ZrTi5Pd6 (Cmmm, orthorhombic)
functional: r²SCAN
magnetization: 0.013 T
degree of spin polarisation at the Fermi energy: -2 %

CrAmTeO6 (P-31c, trigonal)
functional: r²SCAN+U
Bader partial charge averaged over Cr sites: 1.89 e
Bader partial charge averaged over Am sites: 2.25 e
Bader partial charge averaged over Te sites: 3.41 e
Bader partial charge averaged over O sites: -1.26 e

CsAgTeF6 (P1, triclinic)
functional: r²SCAN
principal component of the electric field gradient at the cesium site: 5.51 ×10²¹ V/m²
EFG asymmetry (Cs): 0.37
magnitude of the Cs quadrupole coupling constant: 0.457 MHz
highest nuclear quadrupole resonance frequency of cesium: 0.097 MHz
principal component of the electric field gradient at the silver site: -12.7 ×10²¹ V/m²
EFG asymmetry (Ag): 0.91

BaSc2Te4 (Pnma), I on Te's site, site 4c at 0.3 0.25 0.85, in the growth that favours it most
functional: r²SCAN+rVV10 with HSE06 band edges
defect formation energy at the valence band maximum (q = +1): -0.40 eV
defect formation energy at the valence band maximum (q = 0): 0.62 eV

CsSb(SO4)2 (P-3, trigonal)
functional: rev-vdW-DF2
formation energy from the elements: -1.5 eV/atom

La3CuO2S3 (Pnma)
functional: r²SCAN shifted to the HSE06 gap
real part of the refractive index for E ∥ a at 589 nm: 2.76
b-axis refractive index at 589 nm: 2.80
refractive index along the c axis at 589 nm: 2.79

HfRh2Cu (Fm-3m)
functional: r²SCAN
real part of the dielectric function at 633 nm: -4.3
ε2 at 633 nm: 17

SrMg2S3 (P-3m1), Ni on Mg's site, in the growth that favours it most
functional: r²SCAN with HSE06 band edges
defect formation energy at the valence band maximum (q = +2): -0.22 eV
defect formation energy at the valence band maximum (q = +1): 0.09 eV
defect formation energy at the valence band maximum (q = 0): 0.64 eV
defect formation energy at the valence band maximum (q = -1): 3.06 eV
defect formation energy at the valence band maximum (q = -2): 6.19 eV

C11H12N4O3S (P-1, triclinic)
functional: r²SCAN+rVV10
principal component of the electric field gradient at the sulfur site: -25.6 ×10²¹ V/m²
EFG asymmetry (S): 0.58
magnitude of the S quadrupole coupling constant: 42.9 MHz
highest nuclear quadrupole resonance frequency of sulfur: 22.6 MHz

Ca5Pt2Au2 (Cmce)
functional: r²SCAN
reflectance at 450 nm: 38 %
reflectance at 550 nm: 54 %
reflectance at 633 nm: 55 %
reflectance at 650 nm: 55 %

Tl2Hg3S4 (C2/c), on the r2SCAN+rVV10 structure
functional: r²SCAN+rVV10 with independent particles and HSE06's gap, where absorption reaches 1 per μm
remark: by direct transitions alone, 0.14 eV above the indirect gap
calculated optical bandgap: 2.46 eV
lab value: optical gap 2.05 eV (at an unstated temperature)

MgHgZn2S4 (I-42m, tetragonal), Hg vacancy (V_Hg)
functional: HSE
remark: further charges may be stable
E(2+/0) - E_VBM: 0.66 eV
E_CBM - E(2+/0): 2.01 eV
E(0/2-) - E_VBM: 1.14 eV
E_CBM - E(0/2-): 1.54 eV

SrW0.25Cr0.75O4 (I4_1/a, tetragonal), disordered solid solution
functional: r²SCAN
formation energy from the elements: -2.6 eV/atom

Al3NAs2 (P-3m1)
functional: r²SCAN
remark: doubtful: the cell is unstable against strain in DFT
stiffness matrix element C11: 60.49 GPa
stiffness matrix element C12: 207.7 GPa
stiffness matrix element C13: 83.01 GPa
stiffness matrix element C33: 205.6 GPa
stiffness matrix element C44: 41.45 GPa

Ag3Sn (Pmm2)
functional: r²SCAN
number of electrons in occupied 4d states per Ag atom: 9.8
DOS-weighted average of E − EF over occupied Ag 4d states: -5.00 eV
number of electrons in occupied 5s states per Sn atom: 1.6
DOS-weighted average of E − EF over occupied Sn 5s states: -7.41 eV
number of electrons in occupied 5p states per Sn atom: 3.0
DOS-weighted average of E − EF over occupied Sn 5p states: -3.62 eV

Ag3Al (Imm2, orthorhombic)
functional: GGA-PBEsol
cell volume per atom: 16 Å³ per atom

Hf2ZrAg (P4/mmm, tetragonal)
functional: r²SCAN
reflectance at 450 nm: 55 %
reflectance at 550 nm: 61 %
reflectance at 633 nm: 63 %
reflectance at 650 nm: 62 %

Ca5Ga2As6 (Pbam, orthorhombic), Ca vacancy (V_Ca), 4g position, fractional coordinates 0.17, 0.51, 0, growth environment where the defect forms most readily
functional: r²SCAN with HSE06 band edges
remark: further charges may be stable
defect formation energy with EF halfway between the VBM and CBM: 1.12 eV

Rb8AuI4Br3 (R-3m, rhombohedral)
functional: r²SCAN+rVV10
calculated energy gap including spin-orbit interaction: 3.94 eV

ScRuGe (P-62m, hexagonal)
functional: r²SCAN
net spin moment: 0.0 μB/atom

YZn2Ge (P4/mmm), +2.4% biaxial strain in the (001) plane
functional: GGA-PBEsol
lowest zone-center optical phonon frequency (negative if imaginary): 52.28 cm^-1

SrNi2TeO6 (R3)
functional: r²SCAN+U
electron effective mass for density of states calculations: 0.39 m_e
effective conduction band density of states (300 K): 6.1e+18 cm^-3
E(next same-spin CB) − E(lowest CB): 1.20 eV
effective mass of holes: 49 m_e
effective hole mass for density of states calculations: 26 m_e
valence-band effective DOS at room temperature: 3.4e+21 cm^-3

WAlO4 (Cmmm, orthorhombic), -1.5% uniaxial deformation along [001]
functional: r²SCAN
lowest zone-center optical phonon frequency (negative if imaginary): 156.6 cm^-1

SrSeO4 (strontium selenate) (Cmcm, orthorhombic)
functional: HSE
calculated direct band gap: 6.33 eV
calculated energy gap including spin-orbit interaction: 5.98 eV

Y3Pd2AgIn3 (P-62m, hexagonal)
functional: r²SCAN
ΔSC: 0.022 meV
London penetration length: 64 nm
coherence length ξ: 3100 nm
Sommerfeld constant γ including the electron-phonon factor (1 + λ): 16 mJ/(K² mol of formula units)
spin-summed Fermi-level DOS: 0.56 per eV per atom
Drude plasma frequency: 3.6 eV

ordered Cd0.5Zn0.5Se (P-4m2, tetragonal), (001)-plane biaxial strain: -1%
functional: LDA
cell volume per atom: 24 Å³ per atom

Cs2WSCl5 (I4mm, tetragonal)
functional: r²SCAN+U+rVV10 shifted to the HSE06 gap
zero-frequency electronic refractive index: 2.01
optical dielectric constant: 4.03
refractive index n (λ = 589 nm): 2.16
optical birefringence (λ → ∞): 0.273
birefringence at 589 nm: 0.453
direct absorption onset at α = 1 μm⁻¹: 2.55 eV

CdZnSi2As4 (I-4, tetragonal), (100)-plane biaxial strain: +1%
functional: r²SCAN
cell volume per atom: 23 Å³ per atom

HfO2 (Pca21), F on O's site next to interstitial H
functional: HSE
remark: shallow levels aren't counted
upper limit of the stable charge-state range: 2 e
lowest stable q: -2 e

La4Zn2GaAl (R-3m, rhombohedral)
functional: r²SCAN
remark: metallic, and in good metals electrons carry most of the heat
Pugh's ratio B/G: 1.89
longitudinal sound velocity: 3.78 km/s
transverse speed of sound: 2.11 km/s
average acoustic velocity: 2.34 km/s
ΘD: 233 K
theoretical minimum κL: 0.49 W/mK

La2Co2Ag (Cmmm, orthorhombic)
functional: r²SCAN
Bader partial charge averaged over La sites: 1.31 e
Bader partial charge averaged over Co sites: -0.80 e
Bader partial charge averaged over Ag sites: -1.02 e

Al3AsSb2 (P-3m1, trigonal)
functional: PET-MAD-S 1.6 (machine-learned potential)
B0: 72 GPa